{"formula": "2H-MoTe2", "sg": "P63/mmc", "lab value": "smallest direct gap = 1.06 eV (roughly, as the A exciton's energy, at an unstated temperature, by spectroscopic ellipsometry, on exfoliated multilayer flakes)", "xc": "HISS+SOC", "theoretical smallest direct gap [eV]": 1.247}
{"formula": "S", "sg": "P3221", "case": "+1.5% biaxial strain in the (11-20) plane", "xc": "LDA", "remark": "doubtful: it relaxed to a cell whose proportions differ from the given one's by over 8%", "theoretical smallest direct gap [eV]": 1.574}